First-principles data

HSE06+D3 predicts that ZrN2O5 [P-1] has an energy of formation of -1.39 eV/atom.

LDA gives LuCo2BGe [I4mm, No. 107] an energy of formation of -0.65 eV/atom.

r2SCAN+D3(BJ) gives Al4AsBi3 [P-43m, No. 215] (remark: doubtful: it includes the strain energy of another functional's geometry) an energy of formation of -0.06 eV/atom.

r²SCAN gives KNaGeO3 [Pna21, No. 33] an energy of formation of -1.94 eV/atom.

r²SCAN predicts that Ce6Mg23P [Fm-3m, No. 225] has an energy of formation of -0.20 eV/atom.

r2SCAN+rVV10 predicts that Cs3Pb2SnCl9 [P-3m1] has an energy of formation of -1.77 eV/atom.

GGA-PBEsol predicts that ordered Ga0.5Al0.5Bi [Pmm2, No. 25] has an energy of formation of 0.09 eV/atom.

r²SCAN predicts that RbMnCoAs2 [I-4m2, No. 119] has an energy of formation of -0.47 eV/atom.

r²SCAN gives LaNiSi [P-6m2, No. 187] an energy of formation of -0.72 eV/atom.

LDA gives Ag2Zn2AlGaSe6 [P1, No. 1] (remark: doubtful: it includes the strain energy of another functional's geometry) an energy of formation of -0.50 eV/atom.

optB88-vdW gives KIn(TeO3)2 [Pnma] an energy of formation of -1.51 eV/atom.

optB88-vdW gives MnP2 [P6/mmm, No. 191] (remark: not the ground state; doubtful: this method may have relaxed the cell to another structure than the given one) an energy of formation of 0.47 eV/atom.

r²SCAN gives ZrPd2Cd [Fm-3m, No. 225] an energy of formation of -0.62 eV/atom.

r²SCAN predicts that LaNiPt2 [R-3m, No. 166] has an energy of formation of -0.85 eV/atom.

r²SCAN gives VWB4 [Pmma, No. 51] an energy of formation of -0.40 eV/atom.

r²SCAN predicts that CsCl-type IrGa [Pm-3m] has an energy of formation of -0.43 eV/atom. Experimentally, it has a formation enthalpy of -86.6 kJ/mol (by direct synthesis calorimetry).

r²SCAN gives Ti6BTe2 [P-62m, No. 189] an energy of formation of -0.56 eV/atom.

GGA-PBEsol gives Ti3VAu2 [Cm, No. 8] an energy of formation of -0.25 eV/atom.

r²SCAN predicts that CoNiAs [Amm2, No. 38] has an energy of formation of -0.10 eV/atom.

r²SCAN gives Y2ScRh [Imm2] an energy of formation of -0.46 eV/atom.

r²SCAN predicts that SrC2 [C2/m, No. 12] has an energy of formation of -0.14 eV/atom. As measured, SrC2 (tetragonal, I4/mmm) has a formation enthalpy of -84.5 kJ/mol (298 K).

GGA-PBEsol gives CdLa2MnO6 [R-3, No. 148] an energy of formation of -2.57 eV/atom.

r²SCAN predicts that YScO2F2 [P21, No. 4] has an energy of formation of -4.12 eV/atom.

r²SCAN gives gamma-Li3PO4 an energy of formation of -2.58 eV/atom. As measured, Li3PO4 (phase not stated) has a formation enthalpy of -2095.8 kJ/mol (298.15 K).